| formula | space group | system | functional | remark | result | experiment |
|---|---|---|---|---|---|---|
| ordered Hf2Al0.25Ga0.75 | P422, #89 | - | DFT-PBE | - | heat of formation -0.37 eV atom⁻¹ | - |
| MoAl2 | P6/mmm, #191 | - | MACE-MPA-0 (machine-learned potential) | - | heat of formation -0.14 eV atom⁻¹ | - |
| TiSi2C3 | P3m1, #156 | -1.5% (0001) biaxial strain | PET-OMat-S (machine-learned potential) | - | volume per atom 11.2 A^3/atom | - |
| TiAs | P63/mmc, #194 | - | DFT (r2SCAN) | - | electron-phonon resistivity at 300 K along the direction of highest conductivity 33.17 μΩ-cm; electrical resistivity anisotropy ratio (max/min) 1.39; r2SCAN electron-phonon resistivity at 77 K in the Ziman approximation 3.95 μΩ-cm; r2SCAN relative temperature coefficient of the electron-phonon resistivity, d(ln ρ)/dT, at 300 K 0.39 % per K; electron transport lifetime τ_tr at 300 K (Drude model, r2SCAN) 20.1 fs; plasma energy ħω_p (r2SCAN) 2.58 eV | - |
| La2PtAu | Fm-3m, #225 | - | r²SCAN+rVV10 | - | heat of formation -0.95 eV atom⁻¹ | - |
| SrHfSeS2 | Pnma, #62 | - | an optimally tuned hybrid with spin-orbit coupling | - | computed E_g 1.58 eV | - |
| In5GaSe6 | Cm, #8 | isolated sheet, 2-layer-thick film | r²SCAN+D3(BJ) | - | cleaving energy 0.26 J m-2 | - |
| orthorhombic YMnO3 | Pnma | - | r²SCAN+U | - | site magnetic moment (max.) 3.35 Bohr magnetons; saturation magnetization 0.82 T; E(lowest non-FM order) − E(FM) 4.5 meV per magnetic atom | ordered moment 3.89 μB (for Mn, 1.7 K, neutron powder diffraction); YMnO3 (hexagonal, P63cm): saturation moment per atom 0.04 μB (in a saturating field, average per Mn over oxygen-deficient strained film on Al2O3 with coexisting ferromagnetic and antiferromagnetic regions, SQUID magnetometry) |
| CaEu2WO6 | R-3, #148 | - | r²SCAN+rVV10 | - | volumetric mass density 7.65 g cm⁻³; formation energy ΔE_cp relative to the most competing phases 22 meV atom⁻¹; crystal binding energy relative to isolated atoms 6.34 eV atom⁻¹ | - |
| ordered Zr0.5Ti0.5Se2 | P2/m, #10 | neutral Ti self-interstitial, 24-site supercell, all Δμ = 0 relative to the elemental phases | PBE+D3(BJ) | - | E_form -1.95 eV | - |
| AlCrO2(OH)2 | Pc, #7 | - | DFT-PBE | - | site magnetic moment (max.) 2.33 Bohr magnetons; saturation magnetization 0.00 T; E(lowest non-FM order) − E(FM) -40 meV per magnetic atom | - |
| CaMg6ZrB4 | P3m1, #156 | wavelength: 800, thickness: 10 | DFT-PBEsol | - | lowest plasma energy E_p over electric-field directions 1.47 eV; R(800 nm) 83 %; plasmonic quality factor −ε_1/ε_2 at 800 nm 1.51; L* colour parameter 91; CIE a* -3; CIELAB yellow-blue coordinate b* 5 | - |
| PbMo2O6 | P4/mmm, #123 | wavelength: 633, thickness: 10 | PBEsol, for the best-conducting or the mean polarisation | - | ħω_p of the lowest plasmon (most conductive polarisation or polarisation average) 1.83 eV | - |
| ordered PtCd0.5Zn0.5 | P4/mmm, #123 | - | DFT (r2SCAN) | - | volumetric mass density 15.17 g cm⁻³; formation energy ΔE_cp relative to the most competing phases -9 meV atom⁻¹; crystal binding energy relative to isolated atoms 4.00 eV atom⁻¹; DOS at the Fermi level 0.23 per eV per atom | - |
| antifluorite Mg2Si | - | - | derived from G0W0 from r²SCAN | - | computed E_g^G₀W₀ 0.77 eV | band gap 0.77 eV (extrapolated to 0 K) |
| KPrO2 | R-3m | - | r²SCAN+rVV10 | 4f levels left out | computed E_g 4.03 eV | - |